Calculated properties

## WTaAl2 (#123)
PET-OMAD-S (machine-learned potential) results
lowest optical phonon at the zone centre (negative if imaginary): 78.67 cm⁻¹

## BaIn2PoO6 (#146)
hybrid DFT (HSE06) results
formation energy: -1.7 eV per atom

## Au
DFT (PBEsol) results
bulk modulus: 175 GPa
expt.: bulk modulus = 167 GPa (fcc, ultrasonic)

## NbRe2 (#164)
PET-OMAD-S (machine-learned potential) results
lowest optical phonon at the zone centre (negative if imaginary): 119.7 cm⁻¹